First-principles data

Compound & Symmetry & System & Functional & Remark & Result & experimental value \\
\hline
MoRu3 & Pmmn, orthorhombic & - & r²SCAN & - & N_4d(E_F) of Mo in states/(eV·Mo atom) 0.65; N_4d(E_F) of Ru in states/(eV·Ru atom) 0.84 & - \\
AuPd5 & Cmmm, orthorhombic & - & r²SCAN & - & calculated E_g^SOC 0.00 eV & - \\
Rh(111) on ScPO4(100) (zircon structure) & - & - & r2SCAN+rVV10 with HSE06 band edges & - & n-type Schottky barrier height 2.49 eV & - \\
film of RuAl2(001) [Fddd] on MoS2(0001) [P63/mmc] & - & - & r2SCAN+rVV10 & - & interface separation energy 0.874 J/m^2; shortest nearest-neighbor distance across the interface 2.37 Å; interfacial dipole shift -0.368 eV & - \\
C15 Fe2Y & Fd-3m, cubic & - & r²SCAN & - & magnetization M 1.23 μB per atom & saturation moment per atom 0.967 μB (cubic, magnetization) \\
ErNi2Ge2 & I4/mmm & (105) surface, no spin & r²SCAN & - & γ_surf 1.37 J/m^2 & - \\
film of Ca4Sb2O(001) [I4/mmm] on BeS(110) [F-43m] & - & - & r2SCAN+rVV10 & - & interface separation energy 0.375 J/m^2; shortest nearest-neighbor distance across the interface 2.74 Å; interfacial dipole shift -0.614 eV & - \\
PbTiO3 (lead titanate) & P21/m, monoclinic & - & HSE06+BSE & - & lowest direct exciton binding energy 0.395 eV; E_opt (first bright exciton) 3.681 eV; index of refraction at 589 nm (excitons included) 2.492 & PbTiO3 (P4mm): refractive index 2.668 (ceramic, at 633 nm, 300 K, ellipsometry) \\
Mg2Ge2PSbAs2 & C2 & - & mTASK & doubtful & electron effective mass m* 0.37 mₑ & - \\
C20H14SSe & P-1, triclinic & - & r2SCAN+rVV10 & - & energy above hull (E_hull) 175 meV per atom; cohesive energy per atom 5.30 eV atom⁻¹; density ρ 1.65 g/cc & - \\
Mn3C (trimanganese carbide) & Cmcm, orthorhombic & - & r²SCAN & - & d_NN(Mn–C) 2.06 Å & - \\
B2F3Gd3O6 & C2/c, monoclinic & T = 600 K & r²SCAN & - & a-axis lattice thermal conductivity of a single 100 nm grain 1.1 W/m·K; lattice thermal conductivity κ_L of an individual 100 nm crystallite along the b axis 1.1 W/m·K; lattice contribution to the thermal conductivity along c within one grain of size 100 nm 1.3 W/m·K & - \\
CoMg30NbO32 & P4/mmm, tetragonal & - & r2SCAN+U & - & magnetization M 0.00 μB per atom & - \\
K3Au5Pb & Imma & - & r²SCAN & metallic, and in good metals electrons carry most of the heat & Pugh ratio (K/G) 2.71; longitudinal sound velocity 2.71 km s⁻¹; S-wave velocity V_S 1.35 km s⁻¹; v_m 1.51 km s⁻¹; Debye temp. 151 K; minimal lattice thermal conductivity (k_min) 0.34 W/m·K & - \\
Pr3AsS5Cl2 & Cc & - & HSE & 4f levels left out & calculated minimum direct energy gap 3.13 eV & - \\
Ni(111) on BaWO4(101) (scheelite structure) & - & - & r2SCAN+rVV10 & this method failed a lab check: a work of adhesion's change between two substrates & work of interfacial separation per unit area 0.60 J/m^2; work of adhesion W_ad (at most 2γ_metal) 0.60 J/m^2; contact angle 139 deg & - \\
Nd5SnTe5 & C2/m, monoclinic & - & r2SCAN+rVV10 & - & B_0 48 GPa & - \\
Pd(IO3)2 (palladium iodate) & Pbca, orthorhombic & Nd dopant on a Pd site, reservoirs: phases into which the host would decompose & r2SCAN+rVV10 with HSE06 band edges & further charges may be stable & defect formation enthalpy with the Fermi energy at midgap 1.75 eV & - \\
Pt8Sn & I4/mmm, tetragonal & - & r²SCAN & - & average atomic basin volume of platinum from Bader analysis 16.1 Å³; average atomic basin volume of tin from Bader analysis 12.8 Å³ & - \\
Ni2Cu & I4/mmm & - & r²SCAN & - & perceptual lightness L* 85; CIELAB a* 1; CIELAB yellow-blue coordinate b* 4; chroma C* 4 & - \\
Al5Co6Si & Cmmm, orthorhombic & (001) slab, terminated by 3 Co over Al2Si and, on the other side, terminated by 3 Al over 3 Co & r²SCAN & - & surface energy γ̄ (mean of top and bottom surfaces) 2.75 J/m^2; tensile surface stress averaged over both faces and all in-plane directions 3.3 N/m & - \\
Cl5MgRbZn & C2/c, monoclinic & - & r2SCAN+rVV10 & - & principal component of the electric field gradient at the rubidium site 4.22 ×10²¹ V/m²; EFG asymmetry parameter η at the Rb site 0.17; Rb NQCC (absolute value) 13.6 MHz; highest ν_NQR(Rb) 6.85 MHz; principal component of the electric field gradient at the magnesium site -1.65 ×10²¹ V/m²; EFG asymmetry parameter η at the Mg site 0.62 & - \\
Zn2TeSe & P-4m2 & Li on Zn's site, in the growth that favours it most & r2SCAN+rVV10 with HSE06 band edges & - & formation energy in the 0 charge state with the Fermi level at the valence band maximum 0.99 eV; formation energy in the -1 charge state with the Fermi level at the valence band maximum 1.06 eV & - \\
Cl3FRb2V & Immm, orthorhombic & uniaxial [001] strain of +2.4% & CHGNet 0.3.0 (machine-learned potential) & not the ground state & lowest zone-centre optic mode frequency (negative when imaginary) 19.99 cm⁻¹ & - \\